Calculated properties

DFT (r2SCAN) predicts that Mn3Rh5B2 (space group P4/mbm) has a DOS at E_F of 0.40 per eV per atom.

DFT (r2SCAN) gives Hg₂In₃ (space group I-43d, No. 220) a ΔH_f of 0.04 eV atom⁻¹.

DD-RSH-CAM with spin-orbit coupling predicts that BaYAgSeS₂ (space group P2₁/m, No. 11) has an offset of the lowest direct gap above the band gap calculated with DD-RSH-CAM of 0.07 eV.

DFT (r2SCAN) predicts that β-lithium ammonium sulphate (110) (space group Pna2₁, No. 33) (outermost layer O, subsurface 2 H) has an energy of occupied surface states above the valence band maximum of 0.39 eV, an energy of the lowest unoccupied surface state below the CBM of 0.16 eV and a direction-averaged surface stress (tensile positive) of 0.0 N/m.

DFT (r2SCAN) predicts that LaMgSi (space group I4/mmm) has a lightness (L*) of 74, an a* coordinate in CIELAB color space of -1, a color parameter b* of -1 and a C* of 1.

r²SCAN+rVV10 with HSE06 band edges gives InGaO₃(10-12) with an YN(100) overlayer a hole barrier from the film into the substrate of 3.18 eV and an electron barrier from the substrate into the film of 0.95 eV.

hybrid DFT (HSE06) gives barium digermanate (space group Pbam, No. 55) a calculated bandgap of 2.96 eV.

hybrid DFT (HSE06) gives melt-quenched amorphous silicon-arsenic-sulfur (20 at.% Si, 26 at.% As and 54 at.% S) (remark: a learned potential made the glass) a calculated band gap excluding tail states of 2.940 eV.

DFT (r2SCAN) gives NbVMo₃ (space group Cmcm, No. 63) an elastic modulus c11 of 352 GPa, an elastic modulus c12 of 148 GPa, an elastic modulus c13 of 215 GPa, an elastic modulus c22 of 424 GPa, an elastic modulus c23 of 146 GPa and an elastic modulus c33 of 349 GPa.

DFT (r2SCAN) gives Ag₂SiS₃ (space group P2₁/c, No. 14) an average static dielectric constant of 10.4, an average polar optical phonon energy ħω_po of 18 meV and a mean phonon frequency of 26 meV.

HSE06 + spin-orbit coupling gives mobile electrons in Ca₄O₃F₂ (space group C2/m, No. 12) a maximum power factor per unit relaxation time (PF/τ) for Seebeck magnitudes ≥ 100 μV/K at 300 K of 3.1 ×10¹⁰ W/(m K² s), a maximum power factor per unit relaxation time (PF/τ) for Seebeck magnitudes ≥ 100 μV/K at 600 K of 8.8 ×10¹⁰ W/(m K² s) and a maximum power factor per unit relaxation time (PF/τ) for Seebeck magnitudes ≥ 100 μV/K at 900 K of 21 ×10¹⁰ W/(m K² s).

r²SCAN + spin-orbit coupling gives mobile electrons in AuTeI (space group P2₁/c, No. 14) (remark: The undoped crystal's own electrons and holes change the coefficient by 10 μV/K or more up to 10¹⁹ per cm³ at 900 K, and the second set's often at heavier doping and lower temperature too. Those values hang on the gap, and on giving electrons and holes the same relaxation time. r2SCAN usually makes a gap too narrow. HSE06 gives these bands a gap of 1.15 eV) a Seebeck coefficient at 600 K and a carrier concentration of 1e+18 cm⁻³ of -697 μV/K, a Seebeck coefficient at 600 K and a carrier concentration of 1e+19 cm⁻³ of -505 μV/K, a Seebeck coefficient at 600 K and a carrier concentration of 1e+20 cm⁻³ of -308 μV/K and a Seebeck coefficient at 600 K and a carrier concentration of 1e+21 cm⁻³ of -121 μV/K.

r²SCAN with HSE06 band edges predicts that a Co_Ca center in SrCa₅S₆ (space group C2/m, No. 12) (site 4h at 0 0.17 0.5) has a number of unpaired electrons (q = +2) of 1, a number of unpaired electrons (q = 0) of 3 and a number of unpaired electrons (q = -1) of 2.

r²SCAN+rVV10 predicts that I-42d MgGeP2(101) on R-3m CuAlO2(01-12) has a work of separation W_sep of 1.12 J/m2, a minimum atom–atom distance between film and substrate of 1.98 Å and a dipole-induced potential shift at the interface of 0.22 eV.

Experimentally, Zr2Si (I4/mcm) has a volume of 19.29 Å³/atom (diffraction). DFT (LDA) predicts that Zr2Si (space group I4/mcm) has a cell volume per atom of 18.4 Å^3/atom.

DFT (r2SCAN) gives FeAu (space group P4/mmm, No. 123) a cell volume per atom of 15.1 Å^3/atom.

r²SCAN+rVV10 with HSE06 band edges gives a Mn_Sn center in K₂Au₂SnS₄ (space group P-1, No. 2) a number of unpaired electrons (q = +1) of 2, a number of unpaired electrons (q = 0) of 3, a number of unpaired electrons (q = -1) of 4 and a number of unpaired electrons (q = -2) of 5.

DFT (r2SCAN) predicts that Nb₄VS₈ (10-11) (space group P6₃/mmc, No. 194) (outermost layer a half-occupied layer of S, subsurface V, 2 S, 2 S and 4 Nb and, on the other side, outermost layer a half-occupied layer of S, subsurface 2 S and 4 Nb) has an average surface energy of 1.09 J/m2 and a mean surface stress (f_xx + f_yy)/2 (tension positive) of 1.0 N/m.

HLE17 gives In₂Al₆P₅As₃ (space group P3m1, No. 156) a calculated minimum direct band gap of 1.528 eV.

DFT (r2SCAN) predicts that pseudocubic Si3P4 (space group P-43m) (-0.75% biaxial strain in the (110) plane) has a volumetric mass density of 2.674 g/cm³, a mean nearest-neighbour distance of 2.262 Å, a shortest Si–X distance (X in the first shell) of 2.261 Å, a longest Si bond length in the first coordination shell of 2.270 Å and a strain component in the direction normal to (110) of 0.302 %.

DFT (r2SCAN) gives Ag₅Zn₂Al₅ (space group C2/m, No. 12) an absorption cross section per unit volume of a small sphere in water from 400 to 700 nm of 8.0 μm²/μm³ and an absorption cross section per unit volume of a small sphere in water from 700 to 1350 nm of 2.0 μm²/μm³.

DFT (r2SCAN) gives VAs (space group Cmcm) a cell volume per atom of 16.4 Å^3/atom.

r²SCAN with HSE06 band edges gives a Mo_V center in triclinic magnesium pyrovanadate (site 2i at 0.46 0.15 0.36) (remark: further charges may be stable) a FWHM at 300 K of the luminescence from hole capture by a centre of charge 0 of 0.56 eV.

DFT (r2SCAN) predicts that Ta5Sb (space group Cmmm) has a calculated bandgap of 0.00 eV.

r²SCAN+rVV10 predicts that OsBrCl₆ (space group C2/c, No. 15) has an antiferromagnetic ordering temperature of 38 K, a magnetic transition temperature (MFA) of 54 K, a Curie–Weiss temperature of -58 K, a magnon bandwidth W of 9.6 meV, a speed of the fastest magnons of 7.1 km s⁻¹ and a minimum magnon velocity v_min of 3.4 km s⁻¹.

r²SCAN+rVV10 predicts that silver gallium diselenide (space group Pmn2₁, No. 31) has a nearest-neighbour bond length d(Ga–Se) of 2.30 Å and a nearest-neighbour bond length d(Ag–Se) of 2.60 Å.

DFT (r2SCAN) gives Zr₂IrZn₆ (space group P-3m1, No. 164) a ΔH_f of -0.35 eV atom⁻¹.

DFT (r2SCAN) predicts that TiPtP (space group P-62m) has an imaginary part of the interband dielectric function at 0.5 eV of 50, an imaginary part of the interband dielectric function at 0.75 eV of 23, an imaginary part of the interband dielectric function at 1 eV of 31, an imaginary part of the interband dielectric function at 1.25 eV of 33, an imaginary part of the interband dielectric function at 1.5 eV of 20 and an imaginary part of the interband dielectric function at 2 eV of 25.

DFT (r2SCAN) predicts that K₂Ir(IO₃)₆ (space group R-3, No. 148) has an EFG tensor eigenvalue V_zz for K of 1.98 ×10²¹ V/m², a (V_xx − V_yy)/V_zz at the K site of 0.00, a magnitude of C_Q(K) of 2.89 MHz, a highest NQR transition frequency for K of 1.44 MHz, an EFG tensor eigenvalue V_zz for I of -56.3 ×10²¹ V/m² and a (V_xx − V_yy)/V_zz at the I site of 0.29.

DFT (r2SCAN) predicts that SrAg₂SnO₄ (space group P-1, No. 2) has a ΔH_f of -1.56 eV atom⁻¹.

rVV10 predicts that CaMgTl₂I₆ (space group Pm, No. 6) has a lowest ω_opt(Γ) (< 0 if imaginary) of 22.27 1/cm.

r²SCAN+D3(BJ)-ATM predicts that C9H5F3MoO3 (space group P1) (at 4 GPa) (remark: doubtful) has an orientationally averaged effective hole mass (harmonic average) of 5.954 mₑ.